Computed values

Task: estimate the PBEsol+DMFT at 600 K with a fixed double counting result for VCrRh6 (P-6m2) (double counting: fixed, kelvin: 600).
Answer: magnetic ions' share of the states at the poorer edge of the gap by DMFT, taken as 0 if there is no gap or a wide band sets it 0.0 %

Q: What does HSEsol give for a (0 0 1)-oriented B20 ruthenium monosilicide surface (7.0 Å thick)?
A: The computed band gap is 0.00 eV.
When bulk RuSi (P213) is measured, the band gap is 0.31 eV (activated resistivity).

Q: What does PBE+D3 give for infinite-layer CaCuO2 (at 20 GPa)?
A: The volume is 10.3 Å³/atom.

Task: estimate the r2SCAN result for PtBiSb (P213, #198).
Answer: bulk modulus 103 GPa

Q: What does PBE+U give for FeVO4 (Cmcm)?
A: The net magnetic moment is 0.00 μB/atom.

Task: estimate the PBEsol result for scheelite-type BaWO4 (I41/a).
Answer: computed smallest direct gap 4.652 eV

Task: estimate the r2SCAN result for LaPd3H (Pm-3m, #221).
Answer: density 9.90 g/cm³, energy above competing phases 109 meV/atom, cohesive energy 4.29 eV/atom and states at Fermi level 0.35 per eV per atom

Task: estimate the r²SCAN+D4 result for LiBr (lithium bromide) (P63/mmc, #194).
Answer: density 3.02 g/cm³
In experiments on LiBr (Fm-3m), the density is 3464 kg/m³ (298 K).